DFT results

| formula | space group | case | theory | remark | result | experiment |
|---|---|---|---|---|---|---|
| GdOsB$_2$ | Pnma, #62 | - | DFT (r2SCAN) | - | incompressibility 210 GPa | - |
| Sc$_6$CN$_2$ | C2/m, #12 | (001) surface plane, top layer Sc, then N, Sc, Sc and C | DFT (r2SCAN) | - | work function 3.20 eV | - |
| sinoite (Si$_2$N$_2$O) | - | vacancy on the N sublattice complexed with C on the N site (VN–CN) | hybrid DFT (HSE06) | C_N–v_N(+1) can rearrange into a lower defect; C_N–v_N can rearrange into a lower defect; v_N can rearrange into a lower defect | E$_{bind}$ (C$_{\mathrm{N}}^{0}$ + V$_{\mathrm{N}}^{+1}$ → (C$_{\mathrm{N}}$–V$_{\mathrm{N}}$)$^{+1}$, positive if bound) 0.22 eV | - |
| amorphous W65Al19Ni16 | - | - | DFT (r2SCAN) | a learned potential made the glass; some cells are partly ordered; this method failed its lab check | κ$_{total}$(600 K) 9.77 W/m-K | - |
| α-UO3 | P-3m1 | - | DFT (r2SCAN) | - | calculated energy gap 1.98 eV | UO3 (P-3m1): band gap = 2.26 eV (film, UV-vis spectroscopy) |
| SnGeTe$_3$ | P-31m, #162 | neutral Te antisite on the Sn site (TeSn), 30-site supercell, all Δμ = 0 relative to the elemental phases | MACE-MPA-0 (machine-learned potential) | doubtful: it includes the strain energy of another functional's geometry | defect formation enthalpy ΔH$_f$ 0.78 eV | - |
| CaCrMnP$_2$ | I-4m2, #119 | - | hybrid DFT (HSE06) | doubtful: it relaxed to a cell whose proportions differ from the given one's by over 8% | elastic modulus C$_{13}$ 22.48 GPa; elastic modulus C$_{33}$ 30.79 GPa; elastic modulus C$_{44}$ 16.11 GPa; largest local magnetic moment (spin contribution) 3.842 μB; Hill-averaged Poisson ratio 0.217; polycrystalline longitudinal elastic wave velocity v$_l$ 4.314 km/s | - |
| InS | I4/mmm, #139 | vacancy on the In sublattice (VIn), at the chemical potential limit most favorable to the defect | r2SCAN with HSE06 band edges | - | defect formation energy ΔH$_D$,q (q = +1, E$_F$ = E$_V$) 2.54 eV; defect formation energy ΔH$_D$,q (q = 0, E$_F$ = E$_V$) 2.17 eV; defect formation energy ΔH$_D$,q (q = -1, E$_F$ = E$_V$) 2.17 eV | - |
| Heusler Au2ZrIn | Fm-3m | - | DFT (r2SCAN) | - | incompressibility 139 GPa | - |
| Cu2NiSiS4 | Fmm2 | at 600 K | DFT (r2SCAN) | - | median mean free path of heat carriers 58 nm; median group velocity of heat-carrying phonons 2.9 km/s; median lifetime of heat-carrying phonons 17 ps | - |
| Ba$_3$AgFe$_2$O$_9$ | P-3m1, #164 | - | r2SCAN+U | - | number of 4d electrons per silver atom in filled states 9.0; E$_F$-referenced center of mass of the occupied Ag 4d partial DOS -4.47 eV; number of 5p electrons per barium atom in filled states 5.9; E$_F$-referenced center of mass of the occupied Ba 5p partial DOS -10.00 eV; number of 3d electrons per iron atom in filled states 5.7; E$_F$-referenced center of mass of the occupied Fe 3d partial DOS -5.58 eV | - |
| SrRuO$_4$ | I4$_1$/a, #88 | evaluated at temperature T = 300 K | DFT (r2SCAN) | - | median mean free path of heat carriers 6.6 nm; median group velocity of heat-carrying phonons 2.2 km/s; median lifetime of heat-carrying phonons 2.8 ps | - |
| AgInGa$_5$ | P4/mmm, #123 | - | DFT (r2SCAN) | metallic, and in good metals electrons carry most of the heat | B/G ratio 8.38; speed of longitudinal sound waves 3.03 km/s; shear-wave speed c$_s$ 0.97 km/s; Debye-averaged speed of sound 1.11 km/s; Debye temperature θ$_D$ 122 K; lower limit of lattice thermal conductivity 0.38 W/m-K | - |
| K$_3$PtH$_5$ | P4/mbm, #127 | - | DFT (r2SCAN) | without LO-TO splitting | highest phonon wavenumber at q = 0 (without LO–TO splitting) 2121 cm^-1 | - |
| RhBO$_3$ | R-3c, #167 | - | hybrid DFT (HSE06) | - | atomic volume 8.9 Å³/atom | - |
| Pd9NiAg2 | P4/mmm | -2% biaxial strain in the (001) plane | DFT (r2SCAN) | doubtful | atomic volume 14.8 Å³/atom | - |
| MgCu$_4$As$_2$ | P4$_2$/mnm, #136 | - | DFT (r2SCAN) | - | worst-axis ρ$_{0λ}$ 46.9 ×10⁻¹⁶ Ω m² | - |
| Ag$_3$Sn | P-6m2, #187 | - | DFT (r2SCAN) | - | mean Ag Bader volume 18.8 Å3; mean Sn Bader volume 21.9 Å3 | - |
| Ag$_2$SiSe$_3$ | P2$_1$/c, #14 | Se antisite on the Si site (SeSi) | r2SCAN with HSE06 band edges | further charges may be stable | acceptor level (0/-1) above E$_v$ 0.99 eV; acceptor level (0/-1) below E$_c$ 0.69 eV; double acceptor level (-1/-2) above E$_v$ 1.09 eV; double acceptor level (-1/-2) below E$_c$ 0.59 eV | - |
| Ba$_2$HoPaO$_6$ | Fm-3m, #225 | - | DFT (r2SCAN) | - | electron DOS effective mass 42 mₑ; effective density of states in the conduction band at 300 K 6.9e+21 cm⁻³; energy difference between the first and second conduction bands 0.53 eV; hole mass 1.0 mₑ; density of states effective mass of holes 12 mₑ; effective density of states in the valence band at 300 K 1e+21 cm⁻³ | - |
| GdTbO$_2$S | P3m1, #156 | - | DFT (r2SCAN) | - | splitting between the top valence band and the next same-spin band 0.00 eV | - |
| a-In$_{0.19}$Ge$_{0.13}$Sb$_{0.19}$Se$_{0.49}$ | - | - | r2SCAN with HSE06's shift | a learned potential made the glass; this method failed a lab check: Tauc gap, between like materials | calculated optical band gap E$_g$ from the Tauc plot 0.752 eV | - |
| KAlTe$_2$ | I4/mcm, #140 | conduction electrons | HSE06+SOC | - | thermopower S with 1e+18 carriers/cm³ at 300 K -352 uV/K; thermopower S with 1e+19 carriers/cm³ at 300 K -168 uV/K; thermopower S with 1e+20 carriers/cm³ at 300 K -53 uV/K | - |
| Ba2FeO3F | P4/nmm | - | r2SCAN+U | - | B/G ratio 2.18; speed of longitudinal sound waves 5.04 km/s; shear-wave speed c$_s$ 2.69 km/s; Debye-averaged speed of sound 3.01 km/s; Debye temperature θ$_D$ 356 K; lower limit of lattice thermal conductivity 0.92 W/m-K | - |